CaAt$_2$ (P$\bar{3}$m1) / r2SCAN+rVV10 / hole mass (in the ab plane): 1.5 m_e / hole mass (along c): 0.37 m_e
C$_6$H$_4$Ag$_2$N$_8$ (Pna2$_1$), missing N atom (v$_{N}$), on the 4a site, fractional coordinates 0.15, 0.28, 0.47 / r2SCAN+rVV10 with HSE06 band edges (remark: further charges may be stable; Its formation energy is below zero at every Fermi level, so either the crystal takes up this defect in bulk, or a competing phase that would limit it isn't listed) / zero phonon line (hole capture at charge 0): 1.91 eV / relaxation energy (hole capture at charge 0): 0.65 eV / mean phonon energy (hole capture at charge 0): 122 meV / classical barrier to nonradiative capture (hole capture at charge 0): 0.61 eV / emission peak if radiative (hole capture at charge 0): 1.26 eV / emission width at 300 K (hole capture at charge 0): 0.67 eV
rubidium antimonide RbSb (P2$_1$2$_1$2$_1$) / revPBE / energy of formation: -0.43 eV per atom [experiment: formation enthalpy = -100 kJ/mol (298.15 K, National Bureau of Standards selected value)]
zinc-blende AlAs (F$\bar{4}$3m), Te–H complex (Te$_{As}$–H$_{i}$) / r2SCAN (remark: Te_As–H_i(+2) is lower with its parts further apart) / metastable transition level above valence band (+2/+1): 0.73 eV
Sn$_5$Si$_2$C (Cmm2) / HSEsol / density of states within about 0.2 eV of the Fermi level: 0.309 states/eV per atom
ordered Cd$_{0.5}$Zn$_{0.5}$Se (R3m), N at the Se position (N$_{Se}$), on the 3a site, fractional coordinates 0, 0, 0.62 / r2SCAN+rVV10 with HSE06 band edges / transition level above valence band (0/-1): 0.09 eV / transition level below conduction band (0/-1): 1.64 eV
intermetallic Pt$_2$PdIn (I$\bar{4}$m2) / r2SCAN / mean Bader basin volume (Pt): 17.9 Å³ / mean Bader basin volume (Pd): 15.4 Å³ / mean Bader basin volume (In): 13.6 Å³
yttrium scandium silver germanide YScAg$_2$Ge$_2$ (P3m1) / PBEsol / volume: 19.3 Å³ per atom
Hg$_3$Bi$_3$Te$_5$Se (Cm) / PET-OMAD-S (machine-learned potential) (remark: doubtful: the cells may differ in a second way, such as a distortion that only some of them made, so their differences needn't come from the stated change) / shear modulus (Hill average): 10.76 GPa / Young's modulus (Hill average): 29.89 GPa
CdPbGePAs (P1) / LDA / density of states within about 0.4 eV of the Fermi level: 0.147 states/eV per atom
Ba2Ca(BO3)2 (C2/m) / a hybrid's calculation of manganese's light (HSE06 ΔSCF on r2SCAN+U's structure, scaled to measurement) / energy of Mn²⁺'s emission: 2.06 eV
rhombohedral GeTe(11$\bar{2}$0) on top of rhombohedral Bi$_2$Se$_3$(0001) / r2SCAN+rVV10 / work of separation: 0.284 J/m² / shortest distance across: 3.14 Å
Sr5Cr5O14 (R-3m) / r2SCAN+U / shear modulus: 68 GPa
Zn$_2$NI (Pnma) / r2SCAN / shear modulus: 24.7 GPa / Young's modulus: 65.5 GPa / Poisson ratio: 0.33 / density: 5.69 g/cm³ / hydrostatic bulk modulus: 62.3 GPa / universal anisotropy index: 0.96
lanthanum rhodium germanide La$_4$Rh$_4$Ge$_3$ (C2/c) / r2SCAN / mean Bader charge (La): 1.40 e / mean Bader charge (Rh): -1.01 e / mean Bader charge (Ge): -0.52 e
calcium silver antimonide CaAgSb (Pnma), (010) slab, 6.8 Å slab / HSE06 / computed smallest direct gap: 0.872 eV
Ba$_6$Si$_5$N$_2$ (Pmmn) / HSE06 / computed band gap: 0.00 eV
LiBaAs (P-6m2), electrons / HSE06 + spin-orbit coupling / Seebeck coefficient at 900 K (doping 1e+18 per cm³): -573 μV/K / Seebeck coefficient at 900 K (doping 1e+19 per cm³): -382 μV/K / Seebeck coefficient at 900 K (doping 1e+20 per cm³): -234 μV/K / Seebeck coefficient at 900 K (doping 1e+21 per cm³): -168 μV/K
intermetallic Ti$_5$Nb$_2$Mo$_2$ (C2/m) / r2SCAN / nearest neighbours (Nb–Mo): 2.60 Å / nearest neighbours (Ti–Mo): 2.67 Å
AgCu4 (C2/m) / HISS / density of states within about 0.4 eV of the Fermi level: 0.196 states/eV per atom
Ba2IrPdZn6 (Fm-3m) / r2SCAN / electrons per atom (filled shells, Zn 3d): 10 / band centre from the Fermi level (filled shells, Zn 3d): -7.12 eV
Ti2ICl5 (Amm2) / r2SCAN+U+rVV10 / sizes of spin moments (with spin-orbit coupling, Ti): 0.75 μB
europium molybdenum cobalt phosphide EuMoCoP$_2$ (I$\bar{4}$m2) / LDA+U / net moment: 1.41 μB per atom
intermetallic Sr$_2$MgAu$_4$Ga$_3$ (P$\bar{4}$m2) / r2SCAN / colour CIELAB (L*): 86 / colour CIELAB (a*): 1 / colour CIELAB (b*): 4 / colour CIELAB (C*): 4